DFT results

Al₃Cu₇ [C2/m, #12]
functional: DFT (LDA)
computed band-gap energy: 0.00 eV

C₇H₅LaO₇S [P-1, #2]
functional: r²SCAN+rVV10
V/N: 10.9 A^3/atom
observed: volume 11.18 Å³/atom (293 K, diffraction)

In₆Se₅S [P3m1, #156]
functional: rev-vdW-DF2
elastic modulus C33: 32.32 GPa
elastic modulus C44: 9.92 GPa
Poisson's ratio from the Hill-averaged bulk and shear moduli: 0.269

NaCa2OsO6 [P21/c]
functional: DFT (r2SCAN)
NN Os–O separation: 1.86 Å
NN Na–O separation: 2.26 Å
NN Ca–O separation: 2.30 Å

YBr₂Cl [P1, #1]
functional: PBE0
computed band-gap energy: 5.93 eV

RuOF₂ [P2₁/c, #14]
functional: r²SCAN shifted to the HSE06 gap
computed energy difference ΔE (absorption onset minus band gap): 0.10 eV
photon energy at which the direct absorption coefficient reaches 10 μm⁻¹: 2.23 eV
589 nm absorption coefficient due to k-conserving transitions: 0.00 per μm
ideal solar conversion efficiency of a 0.5 micron thick PV cell without phonon-assisted absorption: 18.7 %

SnCu₂Na₂Te₄ [C2/m, #12]
functional: DFT-PBEsol
lowest zone-center optical phonon frequency (negative if imaginary): 32.65 cm⁻¹

Zn₅Rh₂La [Immm, #71], In-on-Zn substitution (9-fold site), on 1 of 20 sublattice sites
functional: HISS
density of states within about 0.4 eV of the Fermi energy: 0.372 states/eV per atom

Y2CI2 [P-3m1], sheet, 3 layers
functional: HSE06+D3
cleavage energy: 0.19 J/m^2

Zr3RuCu [Cmcm]
functional: DFT (r2SCAN)
imaginary part of the interband dielectric function at 0.5 eV: 82
imaginary part of the interband dielectric function at 0.75 eV: 69
imaginary part of the interband dielectric function at 1 eV: 52
imaginary part of the interband dielectric function at 1.25 eV: 36
imaginary part of the interband dielectric function at 1.5 eV: 33
imaginary part of the interband dielectric function at 2 eV: 24

Ca₃P₂O₈ [R-3m, #166]
functional: DFT (r2SCAN)
computed band-gap energy: 6.30 eV

U₂Rb₃O₇ [Cmcm, #63]
functional: r²SCAN+U shifted to the HSE06 gap
photon energy at which the direct absorption coefficient reaches 1 μm⁻¹: 4.31 eV
computed energy difference ΔE (absorption onset minus band gap): 1.46 eV
photon energy at which the direct absorption coefficient reaches 10 μm⁻¹: 4.62 eV
589 nm absorption coefficient due to k-conserving transitions: 0.00 per μm
ideal solar conversion efficiency of a 0.5 micron thick PV cell without phonon-assisted absorption: 0.3 %

Ca2MgPd2Ga5 [P4/mbm]
functional: DFT (r2SCAN)
NN Pd–Ga separation: 2.58 Å
NN Ca–Pd separation: 2.76 Å
NN Mg–Ga separation: 2.92 Å

CaSiTeO₆ [P312, #149], at T = 300 K
functional: DFT (r2SCAN)
median velocity of phonons carrying heat along the worst-conducting direction: 2.2 km/s
median lifetime of phonons carrying heat along the worst-conducting direction: 13 ps

C8H19AlCl2N2 [P21]
functional: r²SCAN+rVV10
ΔHf: -0.34 eV atom⁻¹

BiPb₂Ba₃O₉ [P-1, #2]
functional: DFT (r2SCAN)
ΔHf: -1.95 eV atom⁻¹

Al₄InPSb₄ [R3m, #160]
functional: DFT-PBEsol
lowest zone-center optical phonon frequency (negative if imaginary): 29.89 cm⁻¹

Sn₂Zn₂Cu₄Se₇S [P1, #1]
functional: r²SCAN0
computed band-gap energy: 1.77 eV

Ir₅Sc₂P₂ [P4/mmm, #123]
functional: PBEsol + spin-orbit coupling
ρa(300 K): 26 micro-ohm cm
ρ (I ∥ c) at 300 K: 38 micro-ohm cm

Heusler AlVFe₂
functional: hybrid DFT (HSE06)
computed lowest direct bandgap: 1.37 eV

Ba2CoIr3O12 [C2/m]
functional: r²SCAN+U
per-atom electron population of the occupied O(2p) states: 4.9
occupied O 2p band center relative to the Fermi level: -3.64 eV

YCoGe2 [Cmcm]
functional: DFT (r2SCAN)
mass density: 6.95 g cm⁻³
ΔE vs. competing phases: 2 meV atom⁻¹
cohesion energy: 4.76 eV atom⁻¹
DOS at the Fermi level: 0.43 per eV per atom

BiLa₄NSe₂ [Cmcm, #63]
functional: r²SCAN+rVV10
per-atom electron population of the occupied La(5d) states: 1.8
occupied La 5d band center relative to the Fermi level: -2.79 eV
per-atom electron population of the occupied La(4f) states: 0.2
occupied La 4f band center relative to the Fermi level: -2.43 eV
per-atom electron population of the occupied Bi(6s) states: 1.6
occupied Bi 6s band center relative to the Fermi level: -10.65 eV

Zn₃CaGe [I4mm, #107]
functional: DFT-PBEsol
V/N: 18.1 A^3/atom

La2NiSi3 [Pmm2]
functional: DFT-PBEsol
ΔHf: -0.83 eV atom⁻¹

Sr2Ir5Ge4 [Fmmm]
functional: DFT (r2SCAN)
imaginary part of the interband dielectric function at 3 eV: 8.6
imaginary part of the interband dielectric function at 5 eV: 6.3

Li₂VO₆P [Pna2₁, #33]
functional: DFT (r2SCAN)
largest component of the Pockels tensor: 2.84 pm/V
max. electro-optic FOM (n³r): 17.3 pm/V
maximum n³r/ε with ε along the applied field: 2.08 pm/V

CrSiTe3 [R-3], B substituting for Si, 1 in 6
functional: rev-vdW-DF2
remark: doubtful: the moment doesn't fit the electron count, so bands are partly filled on this k-mesh
computed HOMO-LUMO gap: 0.000 eV

Na₂CoU₂(C₂O₄)₆·4H₂O [P-1, #2]
functional: r²SCAN+U
shear modulus G: 19.9 GPa
Young's modulus of elasticity: 51.7 GPa
Poisson's ratio σ: 0.30
mass density: 3.35 g cm⁻³
bulk modulus: 40.3 GPa
universal anisotropy index A^U: 1.7

Hf2TiSnS8 [C2/m], sheet, 2 layers
functional: MACE-MPA-0+D3(BJ) (machine-learned potential)
cleavage energy: 0.41 J/m^2

Au₃Cs₄As [Pmm2, #25]
functional: DFT (r2SCAN)
V/N: 40.5 A^3/atom

Ag₃PO₄ [I-42m, #121]
functional: HSE06 + spin-orbit coupling
intrinsic Seebeck coefficient along the a axis at 900 K: -472 uV/K
Seebeck coefficient Sc of the undoped material at 900 K: -877 uV/K